SrBiO2(NO3) in Cm / DFT (r2SCAN) / vibrational free energy (50 K): 77 meV/atom / vibrational free energy (100 K): 74 meV/atom / vibrational free energy (200 K): 59 meV/atom / vibrational free energy (298 K): 37 meV/atom / vibrational free energy (600 K): -64 meV/atom / vibrational free energy (1000 K): -251 meV/atom
orthorhombic Ca2La3Mg3 in Immm / DFT (r2SCAN) / formation energy: 0.0 eV per atom
tetragonal Ba2Lu2O5 in P4/mmm, under an applied pressure of 4 GPa / DFT (r2SCAN) / lowest optical phonon at the zone centre (negative if imaginary): 41.85 cm⁻¹ / mean electronic relative permittivity: 4.077 / long-wavelength refractive index (mean over directions): 2.019 / birefringence (extraordinary less ordinary index): 0.038
monoclinic InAlTe3 in Cc / DFT (r2SCAN) / lattice thermal conductivity in its best direction at 300 K by the Boltzmann equation in r2SCAN: 3.08 W/(m K)
Fr2SnCl6 in Fm-3m / r2SCAN+rVV10 / energy above hull: 0.0 meV/atom / density: 4.54 g/cm³ / formation energy with spin-orbit coupling: -1.848 eV/atom
tetragonal VMnFe2 in P4/mmm / DFT (r2SCAN) / nearest neighbours (Mn–Fe): 2.51 Å / nearest neighbours (V–Fe): 2.51 Å
HfPd2Ga2 in Pmmn / DFT (r2SCAN) / interband ε2 (3 eV): 12 / interband ε2 (5 eV): 11
Ca2CuO3 in Immm, at 600 K / DFT (r2SCAN) / lattice thermal conductivity: 4.8 W/(m K) / isotopically pure lattice thermal conductivity: 4.9 W/(m K) / lattice thermal conductivity in 100 nm grains: 4.0 W/(m K) / lattice thermal diffusivity: 1.5 mm²/s / isochoric heat capacity: 3.17 MJ/(m³ K) / heat capacity weighted anharmonic linewidth percent of frequency: 4.7
tetragonal FeCo2CuN in P4/mmm / DFT (r2SCAN) / reflectance (450 nm): 48 % / reflectance (550 nm): 50 % / reflectance (633 nm): 46 % / reflectance (650 nm): 47 %
Dion–Jacobson CsBa2Ta3O10, La-for-Ba substitution (LaBa) / hybrid DFT (HSE06) / transition level above valence band (+1/0): 3.38 eV / transition level below conduction band (+1/0): 0.00 eV
tetragonal lutetium pyrosilicate in P43212 / DFT (r2SCAN) / hole mass (in the ab plane): 4.9 m_e / hole mass (along c): 32 m_e
Mg12RuIn6 in R-3 / DFT (r2SCAN) / field gradient Vzz (Ru): -2.65 ×10²¹ V/m² / field gradient's asymmetry (Ru): 0.00 / quadrupole coupling size (Ru): 29.4 MHz / highest NQR line (Ru): 8.83 MHz / field gradient Vzz (In): -7.38 ×10²¹ V/m² / field gradient's asymmetry (In): 0.91
hexagonal Ba3(BO3)P in P63/mmc / DFT (r2SCAN) / formation energy: -2.5 eV per atom
orthorhombic CoMoTeO6 in P21212 / r2SCAN+U+rVV10 and HSE06 / elastic constant (C11): 179 GPa / elastic constant (C12): 82.6 GPa / elastic constant (C13): 34.8 GPa / elastic constant (C22): 164 GPa / elastic constant (C23): 18.0 GPa / elastic constant (C33): 89.5 GPa
tetragonal NiCuAu6 in I4/mmm / DFT (r2SCAN) / unscreened plasma energy of free electrons: 6.62 eV / least unscreened plasma energy over polarisations: 6.12 eV / plasmonic quality −ε1/ε2 at 633 nm: 1.1 / sunlight absorbed by an opaque piece: 28 % / daylight through a 10 nm film: 33 % / width of hyperbolic range: 0.00 eV
Cs3KCr2Br9 in P-3m1 / r2SCAN+U+rVV10 / quadrupole coupling size (Cr): 20.1 MHz / highest NQR line (Cr): 10.1 MHz
Ba5Bi3 in P63/mcm, Pb substituting for Bi, 1 in 12 / DFT (r2SCAN) / density of states within about 0.4 eV of the Fermi level: 0.362 states/eV per atom
RhSbO4 in I41md / hybrid DFT (HSE06) / calculated least direct gap: 2.15 eV / calculated band gap with spin-orbit coupling: 1.98 eV / calculated least direct gap with spin-orbit coupling: 2.14 eV
Sc6PS5 in C2/m / DFT (r2SCAN) / mean Bader charge (Sc): 1.65 e / mean Bader charge (P): -2.03 e / mean Bader charge (S): -1.57 e
triclinic Li3Ni(BO3)2 in P-1 / hybrid DFT (HSE06) / calculated least direct gap: 3.03 eV
YPtSbO6 in P-31c, (10-12) surface / DFT (r2SCAN) (remark: on (10−12), with the saddle 1.49 eV below the gas) / barrier to splitting gaseous H2O in the try's functional: 0.00 eV
orthorhombic RuSeS in Fdd2 / hybrid DFT (HSE06) / calculated least direct gap: 1.93 eV / calculated band gap with spin-orbit coupling: 1.42 eV
tetragonal Cs4TlF5 in I4 / hybrid DFT (HSE06) / calculated band gap: 5.9 eV
orthorhombic TiZn in Pmma / DFT (r2SCAN) / field gradient Vzz (Ti): -1.56 ×10²¹ V/m² / field gradient's asymmetry (Ti): 0.11 / quadrupole coupling size (Ti): 9.30 MHz / highest NQR line (Ti): 1.99 MHz / field gradient Vzz (Zn): 2.05 ×10²¹ V/m² / field gradient's asymmetry (Zn): 0.56
hexagonal vanadium disilicide / MACE-MPA-0 (machine-learned potential) / bulk modulus: 225 GPa; vs experiment: bulk modulus = 167.2 GPa (single crystal, Hill average of measured single-crystal elastic constants)
rhombohedral strontium arsenate in R-3m / DFT (r2SCAN) / density: 4.96 g/cm³ / energy above competing phases: -162 meV/atom / cohesive energy: 5.12 eV/atom
spinel nickel germanate, (311) slab, terminated by a half-occupied layer of Ni over 4 O, from the bulk band edges / r2SCAN+U / surface electron affinity: 3.8 eV
AlSiP in R3m / DFT (r2SCAN) (remark: signs depend on the cell's orientation) / second-harmonic coefficient (d33): -44.3 pm/V / second-harmonic coefficient (d31): 4.92 pm/V / second-harmonic coefficient (d22): -1.07 pm/V
NaCl-type gallium nitride / DFT (r2SCAN) / nearest neighbours (Ga–N): 2.11 Å
monoclinic Zr3O3N2 in Cm, p-type conduction / r2SCAN + SOC / highest power factor over relaxation time (300 K): 26 ×10¹⁰ W/(m K² s) / highest power factor over relaxation time (600 K): 39 ×10¹⁰ W/(m K² s) / highest power factor over relaxation time (900 K): 47 ×10¹⁰ W/(m K² s)
monoclinic strontium yttrium niobate in P21/c, (10-1) slab, terminated by O over O and O / DFT (r2SCAN) / surface energy: 1.2 J/m²
monoclinic Mn8P2Sb5As in Cm / DFT-LDA / density of states within about 0.4 eV of the Fermi level: 0.765 states/eV per atom / spin polarisation near the Fermi level: -35.15 % / largest spin moment on one atom: 2.077 μB